Ce2Ge5Rh3 (Ibam, by magnetic susceptibility, on a single crystal) was studied experimentally, and its Néel temperature equals 4.9 K.